Computed values

| Formula | Space group | Case | Method | Remark | Result | expt. |
|---|---|---|---|---|---|---|
| orthorhombic magnesium silicon nitride | Pna2$_{1}$ | at 6 GPa | LAK | - | m$_{e}$* 0.38 mₑ | - |
| Zn3In2Te6 | R3 | electrons | HSE06 + spin-orbit coupling | - | peak relaxation-time-normalized power factor at 300 K with S at least 100 μV K⁻¹ in absolute value 1.5 ×10¹⁰ W/(m K² s) | - |
| SiC | P63/mmc | - | r2SCAN | - | volumetric mass density 3.16 g/cm³; atomization energy per atom 6.29 eV/atom | SiC (alpha, wurtzite, P63mc): density = 3.21 g/cm³ (300 K); SiC (β (cubic), F-43m): cohesive energy = 6.34 eV per atom |
| YAm$_{5}$N$_{6}$ | C2/m | - | r2SCAN | - | μ_0M_s 1.88 T; DOS spin polarization at E$_{F}$ 100 % | - |
| Mg$_{2}$TaPd$_{9}$ | P4/mmm | V$_{Pd}^{×}$ center (site 4 of 4), 24-atom cell | PBEsol | - | D(E) averaged from about 0.4 eV below to about 0.4 eV above E$_{F}$ 0.672 states/eV per atom | - |
| Ba$_{4}$CaMn$_{2}$MoO$_{12}$ | R3m | - | r²SCAN+U | - | formation energy -2.7 eV/atom | - |
| Ba3Sr2InAl5 | P-6m2 | - | r2SCAN | - | mean atoms-in-molecules (AIM) basin volume for Ba 32.6 Å^3; mean atoms-in-molecules (AIM) basin volume for Sr 21.8 Å^3; mean atoms-in-molecules (AIM) basin volume for In 58.6 Å^3; mean atoms-in-molecules (AIM) basin volume for Al 29.3 Å^3 | - |
| rhombohedral B(10$\bar{1}$1) on orthorhombic GeS(100) | - | - | r²SCAN+rVV10 with HSE06 band edges | - | ΔE$_{v}$ (B relative to GeS) 1.15 eV; ΔE$_{c}$ (B relative to GeS) 1.52 eV | - |
| magnesium dioxide (MgO$_{2}$) | Pnnm | - | r²SCAN+rVV10 | - | bulk elastic modulus 144 GPa | - |
| Ba$_{2}$SrWO$_{6}$ | C2/m | - | r²SCAN + spin-orbit coupling | - | SOC-induced valence-band spin splitting 0.00 meV; linear spin-splitting coefficient for holes 0.00 eV Å; conduction-electron spin splitting 0.00 meV; spin-splitting coefficient α$_{CB}$ 0.00 eV Å | - |
| ScCu$_{8}$Ga$_{3}$ | P3m1 | - | r2SCAN | - | volume-normalized absorption cross section of a small nanosphere in water (400–700 nm) 15 μm²/μm³; volume-normalized absorption cross section of a small nanosphere in water (700–1350 nm) 2.4 μm²/μm³ | - |
| TeSe$_{3}$O$_{8}$ | Pm | +2% uniaxial strain along [010], other dimensions held | HSE06+D3(BJ) | - | calculated bandgap 4.7 eV | - |
| YRh$_{2}$Pd$_{3}$ | Cmmm | - | r2SCAN | - | 4d orbital population per Y atom (occupied states) 1.8; mean energy of the filled yttrium 4d states measured from the Fermi level -2.56 eV; 4d orbital population per Pd atom (occupied states) 9.2; mean energy of the filled palladium 4d states measured from the Fermi level -3.15 eV; 4d orbital population per Rh atom (occupied states) 8.3; mean energy of the filled rhodium 4d states measured from the Fermi level -2.35 eV | - |
| 2H-BaNiO3 | P63/mmc | - | DD-r²SCANH | - | calculated width of the largest electronic gap close to E$_{F}$ 3.606 eV; calculated energy gap between occupied and unoccupied states 3.606 eV | - |
| ZnGaAlSe$_{4}$ | I$\bar{4}$ | at 600 K | r2SCAN | - | Λ$_{median}$ of heat-carrying phonons 57 nm; median group speed of heat-conducting phonon modes 2.2 km s⁻¹; median heat-carrier lifetime 23 ps | - |
| monoclinic Mo$_{8}$O$_{23}$ | P2/c | - | r²SCAN+U and PBEsol+U | - | ion-clamped dielectric constant 8.83; lattice contribution to the permittivity ε$_{latt}$ 12.1; real part of the refractive index 2.97; linear birefringence 1.655; normal-incidence reflectivity from ε$_{∞}$ 0.246; electronic part of the polarisability (α$_{el}$) 76.8 Å³ per formula unit | - |
| Na$_{2}$Li$_{5}$Sn$_{4}$ | R$\bar{3}$m | - | r2SCAN | - | mean net atomic charge of Na from Bader analysis 0.78 e; mean net atomic charge of Li from Bader analysis 0.86 e; mean net atomic charge of Sn from Bader analysis -1.46 e | - |
| Pd$_{13}$B$_{2}$(103) slab | P$\bar{1}$ | top layer Pd$_{13}$B$_{2}$, then Pd$_{13}$B$_{2}$ | r2SCAN | - | outward shift δz of outer B atoms with respect to mid-slab 0.04 angstrom | - |
| Mn$_{2}$GaCr$_{3}$S$_{8}$ | R$\bar{3}$m | - | r2SCAN | - | mean on-site interatomic force constant (IFC) for Mn 117 N/m; mean on-site interatomic force constant (IFC) for Ga 110 N/m; mean on-site interatomic force constant (IFC) for Cr 192 N/m; mean on-site interatomic force constant (IFC) for S 144 N/m | - |
| thortveitite-type manganese(II) pyroarsenate | - | - | r²SCAN+U | - | VB1–VB2 splitting in the spin channel of the VBM 0.00 eV | - |
| Mg$_{6}$TiO$_{8}$ | Fm$\bar{3}$m | V$_{O}^{×}$ center (6-fold site), 30-atom cell | r2SCAN | - | average outward displacement of the defect's nearest neighbors 0.016 angstrom; largest displacement magnitude among host-lattice atoms 0.020 angstrom | - |
| ErNiGe2 | Immm | - | r2SCAN | - | Fermi-level density of states 0.35 per eV per atom | - |
| PtZn$_{2}$ | Pnma | - | r2SCAN | - | R(450 nm) 52 %; R(550 nm) 68 %; R(633 nm) 74 %; R(650 nm) 75 % | - |
| WMoCr | P3m1 | - | r2SCAN | - | ρλ along the worst axis 10.3 ×10⁻¹⁶ Ω m²; spin polarization P of the electric current -30 % | - |
| BaLaMnNbO$_{6}$ | P1 | - | r²SCAN+U | - | gravimetric heat capacity at constant volume (298 K) 0.396 kJ/(kg K) | - |
| La$_{4}$CoPd | C2/c | - | r2SCAN | - | mean net atomic charge of La from Bader analysis 0.87 e; mean net atomic charge of Co from Bader analysis -1.68 e; mean net atomic charge of Pd from Bader analysis -1.80 e | - |
| HoAgTe$_{2}$ | P$\bar{4}$2$_{1}$m | - | r²SCAN and r²SCAN+rVV10 | signs depend on the cell's orientation | electronic contribution to the electro-optic coefficient r41 0.13 pm/V; electronic contribution to the electro-optic coefficient r63 0.12 pm/V | - |
| dinickel boride (Ni$_{2}$B) | P6$_{3}$/mmc | - | HSE06 | - | lowest q = 0 optical phonon frequency ν$_{opt}$ (minus sign if imaginary) 71.91 1/cm | - |
| Ge2SnS3Se3 | P3m1 | - | r²SCAN+D3(BJ) | - | average volume per atom 22 Å³ per atom | - |
| Cs$_{2}$RbVOF$_{5}$ | I4mm | - | r²SCAN+U | - | formation energy -3.0 eV/atom | - |
| indium monobismuthide (InBi) | P4/nmm | - | r2SCAN | - | average volume per atom 32 Å³ per atom | volume = 29.88 Å³/atom (diffraction) |
| LiBa$_{3}$Mo$_{2}$O$_{9}$ | P$\bar{3}$m1 | - | r²SCAN+U | - | first-neighbor distance r(Mo–O) 1.86 angstrom; first-neighbor distance r(Li–O) 2.18 angstrom; first-neighbor distance r(Ba–O) 2.84 angstrom | - |